First-principles data

Compound & Space group & System & Functional & Remark & Result & expt. \\
\hline
cubic RbAg$_{3}$Cd$_{4}$F$_{12}$ & Im$\bar{3}$ & - & DFT (r2SCAN) & - & heat of formation -2.1 eV per atom & - \\
cubic Ag$_{3}$Bi$_{4}$O$_{12}$ & Im$\bar{3}$ & - & DFT (r2SCAN) & - & mean atoms-in-molecules (AIM) basin volume for Ag 14.6 Å3; mean atoms-in-molecules (AIM) basin volume for Bi 15.6 Å3; mean atoms-in-molecules (AIM) basin volume for O 13.9 Å3 & - \\
orthorhombic Si$_{4}$H$_{11}$NO$_{2}$Te & Pmn2$_{1}$ & - & r2SCAN+D3(BJ) & - & D$_{calc}$ 1.880 g/cm3; average distance from each atom to its closest neighbor 1.506 Å; unit cell dimension a 8.178 Å; b lattice parameter 10.37 Å; c lattice constant 6.188 Å; mean bond length between the Si site and its 3 nearest neighbours 1.695 Å & - \\
tetragonal lanthanum oxytelluride & I4/mmm & - & optB86b-vdW & - & V/N 22 Å3/atom & volume = 22.26 Å³/atom (diffraction) \\
ClBr & P21/c & - & HSE06+D3 & - & V/N 36 Å3/atom & - \\
Co3OF5 & P-1 & - & r2SCAN+U shifted to the HSE06 gap & - & refractive index n (λ → ∞) 1.82; ion-clamped dielectric constant 3.30; refractive index at a wavelength of 589 nm 1.95; zero-frequency electronic birefringence Δn(0) 0.485; optical birefringence at 589 nm 0.745; direct absorption onset at α = 1 μm⁻¹ 2.65 eV & - \\
layered hexagonal MgMoN$_{2}$ & - & vacant Mo site & r2SCAN with HSE06 band edges & further charges may be stable & (-/2-) defect level above the top of the valence band 0.36 eV; (-/2-) defect level below the bottom of the conduction band 0.88 eV; (2-/3-) defect level above the top of the valence band 0.92 eV; (2-/3-) defect level below the bottom of the conduction band 0.32 eV & - \\
V$_{2}$AlC(0001) deposited on Y$_{5}$Ge$_{3}$(0001) & - & - & r2SCAN+rVV10 & - & work of separation 3.32 J/m²; shortest interfacial contact distance 2.49 Å; work function of V$_{2}$AlC minus that of Y$_{5}$Ge$_{3}$ 1.30 eV & - \\
monoclinic NaCuTiTeSe$_{2}$ & P2$_{1}$/m & - & DFT (r2SCAN) & - & V/N 22 Å3/atom & - \\
MgGa2SiN4 & I-42m & Si on Ga's site, in the growth that favours it most & r2SCAN with HSE06 band edges & - & energy of formation for net charge +1 with the electron chemical potential at the VBM -2.36 eV; energy of formation for net charge 0 with the electron chemical potential at the VBM 1.78 eV & - \\
tetragonal V$_{8}$Au & I4/mmm & under uniaxial strain of +2% in the [001] direction, other dimensions fixed & DFT (r2SCAN) & - & density of states within about 0.2 eV of the Fermi energy 0.976 states/eV per atom; stress along the uniaxial loading direction (positive for tension) 5.413 GPa & - \\
monoclinic RbPbVBr$_{6}$ & C2 & - & r2SCAN+U+rVV10 & - & hole effective mass along the b axis 1.7 m_0; hole eff. mass (16° from [101]) 3.5 m_0; hole eff. mass (13° from [10$\bar{1}$]) 5.0 m_0 & - \\
cubic ScCu$_{5}$ & F$\bar{4}$3m & - & DFT (r2SCAN) & - & G-modulus 50.0 GPa; E 134 GPa; ν 0.34; D$_{calc}$ 7.61 g/cm3; bulk modulus under hydrostatic loading 136 GPa; universal anisotropic index 0.02 & - \\
tetragonal Y$_{3}$Ag$_{2}$Ga & P4/mmm & - & DFT (r2SCAN) & - & V$_{zz}$(Ag) 1.24 ×10²¹ V/m²; asymmetry parameter of the electric field gradient at Ag 0.00; V$_{zz}$(Ga) -3.01 ×10²¹ V/m²; asymmetry parameter of the electric field gradient at Ga 0.00; absolute value of eQV_zz/h at the gallium nucleus 12.4 MHz; highest-frequency Ga NQR line 6.22 MHz & - \\
perovskite potassium trifluorozincate & - & - & WC & - & theoretical bandgap 3.7 eV & - \\
AuO & P21/c & - & DFT (r2SCAN) & - & density-of-states mass of conduction electrons 3.0 m_0; electron effective density of states (Nc) at room temperature 1.3e+20 per cm³; energy separation to the next conduction band 1.14 eV; effective mass (holes) 0.86 m_0; m*$_{DOS}$,h 0.98 m_0; N$_{v}$ at room temperature 2.4e+19 per cm³ & - \\